Calculated properties

Task: estimate the PBEsol result for Al2Te3 (Imm2).
Answer: minimum optical phonon frequency ω_min at the Γ point (imaginary modes negative) 33.34 cm-1, mean linear thermal expansivity at room temperature 9.524 ppm/°C, average Grüneisen parameter at room temperature 0.607, CP(T = 300 K) 116.55 J/(mol K) and S_298.15 193.25 J/(mol K)
Experiment gives Al2Te3 (phase not stated) a heat capacity of 121.2 J/(mol K) (298 K).

Q: What does r2SCAN give for BaMg₂O₃ (Immm, No. 71)?
A: The minimum optical phonon frequency ω_min at the Γ point (imaginary modes negative) is 112.0 cm-1, the mean linear thermal expansivity at room temperature is 10.57 ppm/°C, the average Grüneisen parameter at room temperature is 1.496, the CP(T = 300 K) is 121.20 J/(mol K) and the S_298.15 is 120.96 J/(mol K).

Q: What does PET-OMAD-S (machine-learned potential) give for AsBaCu (P6₃/mmc, No. 194)?
A: The minimum optical phonon frequency ω_min at the Γ point (imaginary modes negative) is 67.32 cm-1, the mean linear thermal expansivity at room temperature is 14.29 ppm/°C, the average Grüneisen parameter at room temperature is 1.384, the CP(T = 300 K) is 74.01 J/(mol K) and the S_298.15 is 125.40 J/(mol K).

Q: What does PBEsol give for Al₂Ga₃N₅ (Imm2, No. 44)?
A: The minimum optical phonon frequency ω_min at the Γ point (imaginary modes negative) is 127.4 cm-1, the mean linear thermal expansivity at room temperature is 3.394 ppm/°C, the average Grüneisen parameter at room temperature is 0.780, the CP(T = 300 K) is 168.2 J/(mol K) and the S_298.15 is 142.5 J/(mol K).

Q: What does r2SCAN give for RhAl7 (P4/mmm)?
A: The minimum optical phonon frequency ω_min at the Γ point (imaginary modes negative) is 90.02 cm-1, the mean linear thermal expansivity at room temperature is 14.52 ppm/°C, the average Grüneisen parameter at room temperature is 2.061, the CP(T = 300 K) is 185.36 J/(mol K) and the S_298.15 is 208.88 J/(mol K).

Q: What does PET-OMAD-S (machine-learned potential) give for wurtzite gallium antimonide (GaSb) (P6₃mc, No. 186)?
A: The minimum optical phonon frequency ω_min at the Γ point (imaginary modes negative) is 40.07 cm-1, the mean linear thermal expansivity at room temperature is 7.257 ppm/°C, the linear thermal expansion coefficient perpendicular to the c axis at room temperature is 7.460 ppm/°C, the linear thermal expansion coefficient parallel to the c axis at room temperature is 6.850 ppm/°C, the average Grüneisen parameter at room temperature is 0.748 and the CP(T = 300 K) is 47.92 J/(mol K).
Measurements on GaSb (F-43m) find a Grüneisen parameter of 0.75 (high-temperature value, thermal expansion) and a heat capacity of 48.5 J/(mol K) (298.15 K). Measurements on GaSb (cubic, F-43m) find a linear thermal expansion coefficient of 6.1 10⁻⁶/K (single crystal, 300 K). Measurements on GaSb (zincblende, F-43m) find a linear thermal expansion coefficient of 6.9 10⁻⁶/K (300 K).

Task: estimate the PBEsol result for epsilon-Ti2N (P42/mnm).
Answer: minimum optical phonon frequency ω_min at the Γ point (imaginary modes negative) 77.92 cm-1, mean linear thermal expansivity at room temperature 5.411 ppm/°C, average Grüneisen parameter at room temperature 1.325, CP(T = 300 K) 58.53 J/(mol K) and S_298.15 51.51 J/(mol K)

Task: estimate the PET-OMAD-S (machine-learned potential) result for Mg₅P₄Sr (P-3m1, No. 164).
Answer: minimum optical phonon frequency ω_min at the Γ point (imaginary modes negative) 86.22 cm-1, mean linear thermal expansivity at room temperature 15.82 ppm/°C, average Grüneisen parameter at room temperature 1.522, CP(T = 300 K) 230.3 J/(mol K) and S_298.15 277.1 J/(mol K)

Task: estimate the PET-OMAD-S (machine-learned potential) result for HgN₂Si (I-42d, No. 122).
Answer: minimum optical phonon frequency ω_min at the Γ point (imaginary modes negative) 47.33 cm-1, mean linear thermal expansivity at room temperature 4.379 ppm/°C, average Grüneisen parameter at room temperature 0.985, CP(T = 300 K) 69.92 J/(mol K) and S_298.15 84.52 J/(mol K)

Task: estimate the PBEsol result for tellurium trioxide (TeO3) (R-3c, No. 167) (at 4 GPa).
Answer: minimum optical phonon frequency ω_min at the Γ point (imaginary modes negative) 200.5 cm-1, mean linear thermal expansivity at room temperature 6.981 ppm/°C, linear thermal expansion coefficient perpendicular to the c axis at room temperature 7.620 ppm/°C, linear thermal expansion coefficient parallel to the c axis at room temperature 5.703 ppm/°C, average Grüneisen parameter at room temperature 0.888 and CP(T = 300 K) 72.04 J/(mol K)

Q: What does r2SCAN give for OScY₃ (Pm-3m, No. 221)?
A: The minimum optical phonon frequency ω_min at the Γ point (imaginary modes negative) is 140.4 cm-1, the mean linear thermal expansivity at room temperature is 12.79 ppm/°C, the average Grüneisen parameter at room temperature is 1.488, the CP(T = 300 K) is 123.70 J/(mol K) and the S_298.15 is 174.65 J/(mol K).

Task: estimate the PET-OMAD-S (machine-learned potential) result for Al₃As₃GaP (Pm, No. 6).
Answer: minimum optical phonon frequency ω_min at the Γ point (imaginary modes negative) 71.81 cm-1, mean linear thermal expansivity at room temperature 4.354 ppm/°C, average Grüneisen parameter at room temperature 0.553, CP(T = 300 K) 177.36 J/(mol K) and S_298.15 221.68 J/(mol K)

Q: What does PBEsol give for H₆RhY (R-3m, No. 166)?
A: The minimum optical phonon frequency ω_min at the Γ point (imaginary modes negative) is 76.50 cm-1, the mean linear thermal expansivity at room temperature is 14.84 ppm/°C, the linear thermal expansion coefficient perpendicular to the c axis at room temperature is 27.39 ppm/°C, the linear thermal expansion coefficient parallel to the c axis at room temperature is -10.27 ppm/°C, the average Grüneisen parameter at room temperature is 1.509 and the CP(T = 300 K) is 95.20 J/(mol K).

Q: What does PET-OMAD-S (machine-learned potential) give for InAlS2 (I4/mcm)?
A: The minimum optical phonon frequency ω_min at the Γ point (imaginary modes negative) is 24.76 cm-1, the mean linear thermal expansivity at room temperature is 17.33 ppm/°C, the linear thermal expansion coefficient perpendicular to the c axis at room temperature is 20.51 ppm/°C, the linear thermal expansion coefficient parallel to the c axis at room temperature is 10.96 ppm/°C, the average Grüneisen parameter at room temperature is 1.114 and the CP(T = 300 K) is 90.36 J/(mol K).

Q: What does PBEsol give for Al₃LaPd₂ (P6/mmm, No. 191)?
A: The minimum optical phonon frequency ω_min at the Γ point (imaginary modes negative) is 112.6 cm-1, the mean linear thermal expansivity at room temperature is 11.53 ppm/°C, the average Grüneisen parameter at room temperature is 1.845, the CP(T = 300 K) is 144.00 J/(mol K) and the S_298.15 is 200.10 J/(mol K).

Q: What does r2SCAN give for Ir₂Pt (P-3m1, No. 164)?
A: The minimum optical phonon frequency ω_min at the Γ point (imaginary modes negative) is 74.36 cm-1, the mean linear thermal expansivity at room temperature is 7.223 ppm/°C, the linear thermal expansion coefficient perpendicular to the c axis at room temperature is 7.270 ppm/°C, the linear thermal expansion coefficient parallel to the c axis at room temperature is 7.129 ppm/°C, the average Grüneisen parameter at room temperature is 2.592 and the CP(T = 300 K) is 75.72 J/(mol K).

Task: estimate the r2SCAN result for baddeleyite-type hafnium oxide (HfO2).
Answer: minimum optical phonon frequency ω_min at the Γ point (imaginary modes negative) 116.0 cm-1, mean linear thermal expansivity at room temperature 5.450 ppm/°C, average Grüneisen parameter at room temperature 1.217, CP(T = 300 K) 56.34 J/(mol K) and S_298.15 54.18 J/(mol K)
In experiments on HfO2 (P21/c), the linear thermal expansion coefficient is 5.8 10⁻⁶/K (monoclinic, polycrystal, 298 to 1573 K), the heat capacity is 60.3 J/(mol K) (298.15 K, evaluated compilation) and the standard entropy is 14.18 cal/(mol K) (monoclinic, 298 K).

Task: estimate the PBEsol result for LuZr3N4 (Pm-3m).
Answer: minimum optical phonon frequency ω_min at the Γ point (imaginary modes negative) 171.1 cm-1, mean linear thermal expansivity at room temperature 6.396 ppm/°C, average Grüneisen parameter at room temperature 1.749, CP(T = 300 K) 161.04 J/(mol K) and S_298.15 154.96 J/(mol K)

Q: What does PET-OMAD-S (machine-learned potential) give for In2GaAl2P5 (I-4m2)?
A: The minimum optical phonon frequency ω_min at the Γ point (imaginary modes negative) is 54.49 cm-1, the mean linear thermal expansivity at room temperature is 3.045 ppm/°C, the average Grüneisen parameter at room temperature is 0.417, the CP(T = 300 K) is 218.3 J/(mol K) and the S_298.15 is 281.0 J/(mol K).

Task: estimate the PBEsol result for cadmium tetraphosphide (CdP4) (P2₁/c, No. 14).
Answer: minimum optical phonon frequency ω_min at the Γ point (imaginary modes negative) 31.30 cm-1, mean linear thermal expansivity at room temperature 8.670 ppm/°C, average Grüneisen parameter at room temperature 0.944, CP(T = 300 K) 108.80 J/(mol K) and S_298.15 142.45 J/(mol K)

Task: estimate the PBEsol result for Ga₂Ta₃ (P4/mbm, No. 127).
Answer: minimum optical phonon frequency ω_min at the Γ point (imaginary modes negative) 81.82 cm-1, mean linear thermal expansivity at room temperature 6.878 ppm/°C, average Grüneisen parameter at room temperature 1.719, CP(T = 300 K) 119.40 J/(mol K) and S_298.15 165.15 J/(mol K)

Q: What does PET-OMAD-S (machine-learned potential) give for BPbSc₃ (Pm-3m, No. 221)?
A: The minimum optical phonon frequency ω_min at the Γ point (imaginary modes negative) is 107.4 cm-1, the mean linear thermal expansivity at room temperature is 10.18 ppm/°C, the average Grüneisen parameter at room temperature is 1.327, the CP(T = 300 K) is 111.10 J/(mol K) and the S_298.15 is 149.65 J/(mol K).

Task: estimate the PBEsol result for Al₂CuTi (P4/mmm, No. 123).
Answer: minimum optical phonon frequency ω_min at the Γ point (imaginary modes negative) 163.0 cm-1, mean linear thermal expansivity at room temperature 11.50 ppm/°C, average Grüneisen parameter at room temperature 1.651, CP(T = 300 K) 91.84 J/(mol K) and S_298.15 102.72 J/(mol K)

Q: What does r2SCAN give for GeO₄Ti (Cmmm, No. 65)?
A: The minimum optical phonon frequency ω_min at the Γ point (imaginary modes negative) is 143.6 cm-1, the mean linear thermal expansivity at room temperature is 5.480 ppm/°C, the average Grüneisen parameter at room temperature is 1.313, the CP(T = 300 K) is 107.04 J/(mol K) and the S_298.15 is 88.14 J/(mol K).